At the HSE level, Ca2SrWO6 (space group C2/m) (remark: without LO-TO splitting) shows a highest-frequency Γ mode without LO–TO splitting of 826 cm^-1.

At the r²SCAN level, Ca2AuBi (space group Fm-3m) (-2.25% biaxial strain in the (001) plane, other dimensions held) (remark: without LO-TO splitting) shows a highest-frequency Γ mode without LO–TO splitting of 188 cm^-1.

According to PET-MAD-S 1.6 (machine-learned potential), YSc5S6 (space group C2/m) (remark: without LO-TO splitting) has a highest-frequency Γ mode without LO–TO splitting of 335 cm^-1.

At the GGA-PBEsol level, Sb4AlNAs4 (space group I-4) (-1% uniaxial strain along [110]) (remark: without LO-TO splitting) shows a highest-frequency Γ mode without LO–TO splitting of 384 cm^-1.

At the r²SCAN level, SnPbGe2Si8 (space group P1) (+2.4% biaxial strain in the (010) plane) (remark: without LO-TO splitting) shows a highest-frequency Γ mode without LO–TO splitting of 477 cm^-1.

At the GGA-PBEsol level, Ta6V2Pt (space group Immm) (remark: without LO-TO splitting) shows a highest-frequency Γ mode without LO–TO splitting of 235 cm^-1.

According to r²SCAN, Mg2Cd5S7 (space group R3m) (remark: without LO-TO splitting) has a highest-frequency Γ mode without LO–TO splitting of 391 cm^-1.

According to r²SCAN, rock-salt barium oxide (space group Fm-3m) (at 0.5 GPa) (remark: without LO-TO splitting) has a highest-frequency Γ mode without LO–TO splitting of 109 cm^-1. Measurements on BaO (Fm-3m) at ambient pressure find a highest zone-centre phonon of 146 cm⁻¹ (infrared TO mode).

According to r²SCAN+U, CoInTeO6 (space group P312) (remark: without LO-TO splitting) has a highest-frequency Γ mode without LO–TO splitting of 734 cm^-1.

At the PBE0 level, RbNaMg2As2 (space group P4mm) (remark: without LO-TO splitting) shows a highest-frequency Γ mode without LO–TO splitting of 306 cm^-1.

At the r²SCAN level, Ca4Cu3AuGa2 (space group Cm) (+2% biaxial strain in the (001) plane) (remark: without LO-TO splitting) shows a highest-frequency Γ mode without LO–TO splitting of 203 cm^-1.

According to r²SCAN, LiYS2 (space group I4_1/amd) (-1.6% biaxial strain in the (001) plane) (remark: without LO-TO splitting) has a highest-frequency Γ mode without LO–TO splitting of 323 cm^-1.

According to GGA-PBEsol, CuAu-I-type MnPd (remark: not the ground state; without LO-TO splitting) has a highest-frequency Γ mode without LO–TO splitting of 224 cm^-1.

At the r²SCAN level, Mo2RhCo (space group Pmmm) (remark: without LO-TO splitting) shows a highest-frequency Γ mode without LO–TO splitting of 241 cm^-1.

According to RPBE, calcium oxide (remark: without LO-TO splitting) has a highest-frequency Γ mode without LO–TO splitting of 235 cm^-1. Experiment gives it a highest zone-centre phonon of 311 cm⁻¹.

According to optB88-vdW, TaCu2 (space group I4/mmm) (remark: without LO-TO splitting) has a highest-frequency Γ mode without LO–TO splitting of 215 cm^-1.

At the GGA-PBEsol level, CsHg2AlTe4 (space group I222) (remark: without LO-TO splitting) shows a highest-frequency Γ mode without LO–TO splitting of 313 cm^-1.

According to r²SCAN, Bi3Al5O12 (space group Ia-3d) (remark: without LO-TO splitting) has a highest-frequency Γ mode without LO–TO splitting of 820 cm^-1.

At the vdW-DF2 level, magnetite (Fe3O4) (space group Fd-3m) (remark: without LO-TO splitting) shows a highest-frequency Γ mode without LO–TO splitting of 571 cm^-1. In the lab, Fe3O4 (Fd-3m) shows a highest zone-centre phonon of 670 cm⁻¹ (cubic spinel (above Verwey transition), single crystal, 150 K, polarized Raman scattering).

At the r²SCAN level, UReB3 (space group P6_3/mmc) (+0.8% uniaxial strain along [11-20]) (remark: without LO-TO splitting) shows a highest-frequency Γ mode without LO–TO splitting of 950 cm^-1.

According to GGA-PBEsol, La2ScInO6 (space group P21/c) (remark: without LO-TO splitting) has a highest-frequency Γ mode without LO–TO splitting of 628 cm^-1.

According to HSEsol, Cd3ZnS4 (space group P-43m) (remark: without LO-TO splitting) has a highest-frequency Γ mode without LO–TO splitting of 308 cm^-1.

According to r²SCAN, AgTaP2O6(P2O7) (space group P2_12_12_1) (remark: has imaginary modes; without LO-TO splitting) has a highest-frequency Γ mode without LO–TO splitting of 1337 cm^-1.

According to PET-OMat-S+D3(BJ) (machine-learned potential), CsKS (space group F-43m) (remark: without LO-TO splitting) has a highest-frequency Γ mode without LO–TO splitting of 146 cm^-1.